formula; space group; system; functional; remark; result; measured
niobium phosphide (NbP); No. 109; -; PBEsol; -; "lattice constant a 3.319 Å; lattice constant c 11.29 Å; density 6.617 g/cm³; mean distance to the nearest neighbour 2.518 Å"; a = 3.335, c = 11.379 Å (non-centrosymmetric tetragonal, 300 K, powder XRD), density 6.5 g/cm³ (tetragonal, 298 K)
BaPd₂Bi₂; No. 129; -; r2SCAN+rVV10; -; "density 9.79 g/cm³; energy above competing phases -52 meV/atom; cohesive energy 3.94 eV/atom; states at Fermi level 0.53 per eV per atom"; -
ilmenite TiFeO₃(101̄1); -; 8.3 Å thick film; HSEsol; -; largest spin moment on one atom 3.410 μB; -
LiCeIr; No. 62; -; r2SCAN; -; "largest atomic moment 0.37 μB; magnetisation 0.09 T; size of the spin polarisation at Fermi level 36 %; lead of parallel spins over the best other order 1 meV per magnetic atom"; -
NdPd₂Ag₅; No. 139; -; PBEsol; 4f moments left out; magnetic moment 0.00 μB/atom; -
NaTiO2; Pmmn; -; r2SCAN; -; "largest atomic moment 0.57 μB; magnetisation 0.00 T; size of the spin polarisation at Fermi level 0.0 %; lead of parallel spins over the best other order -49.9 meV per magnetic atom"; -
Cr₂OF₅; No. 5; -; r2SCAN+U+rVV10; the magnetic order is undecided; "largest atomic moment 2.11 μB; magnetisation 0.66 T; lead of parallel spins over the best other order -2 meV per magnetic atom"; -
Ti₇InH₂; No. 187; -; PBEsol; -; formation energy -0.19 eV/atom; -
Ti; Fm-3m; -; PBEsol; -; volume 16.6 Å³/atom; Ti (P63/mmc): volume 17.66 Å³/atom (diffraction)
ordered Sn₀.₅Ge₀.₅O₂; No. 13; -; r2SCAN; -; formation energy -1.81 eV/atom; -
CsLiHfSe3; Cmcm; -; HSE06; -; calculated least direct gap 1.98 eV; -
K₂Be(CN₂)₂; No. 122; -; r2SCAN; -; magnetic moment 0.00 μB/atom; -
Ca₃PbS₄; No. 221; -; PBEsol; -; calculated band gap 0.98 eV; -
W₂BSi; No. 187; with the lattice vectors of W₂CSi; LDA; -; "density of states within about 0.2 eV of the Fermi level 0.683 states/eV per atom; mean Fermi velocity 3.649 10⁵ m/s"; -
CoTiAl₃; No. 156; -; PET-OMat-S (machine-learned potential); -; "elastic constant C44 60.68 GPa; Poisson's ratio (Hill average) 0.292; longitudinal speed of sound in a polycrystal 6.763 km/s; transverse speed of sound in a polycrystal 3.668 km/s; elastic Debye temperature 484.8 K"; -
Sc₂Pt₂Hg(001); No. 99; -; r2SCAN+rVV10; -; surface energy 0.61 J/m2; -
LiScMgSb₂; No. 156; -; r2SCAN; -; volume 24.6 Å³/atom; -
Ba2PI; R-3m; -; LDA; -; electron effective mass 0.40 m_e; -
BiAuTe₂; No. 166; -; r2SCAN+rVV10; -; volume 28.1 Å³/atom; -
LiNiCrO₃; No. 12; -; r2SCAN+U; -; "density 5.17 g/cm³; energy above competing phases 14 meV/atom"; -
ordered Sn₀.₂Ge₀.₈Te; No. 160; -; PBEsol, fully quasi-harmonic; -; mean linear thermal expansion at 300 K in the full quasi-harmonic approximation by PBEsol 12.3 10⁻⁶/K; -
KTl₃F₆; No. 225; -; HSE06; -; magnetic moment 0.00 μB/atom; -
dihafnium silicide (Hf₂Si); No. 140; -; PBEsol; -; "density 11.74 g/cm³; mean distance to the nearest neighbour 2.705 Å; lattice constant a 6.509 Å; lattice constant c 5.140 Å; mean distance from the Si site to its 10 nearest neighbours 2.732 Å"; density 11.7 g/cm³ (tetragonal, calculated from lattice constants), a = 6.48, c = 5.21 Å (tetragonal)
RbPdPS₄; No. 140; -; r2SCAN+rVV10; -; "density 2.91 g/cm³; energy above competing phases -4 meV/atom; cohesive energy 3.75 eV/atom"; -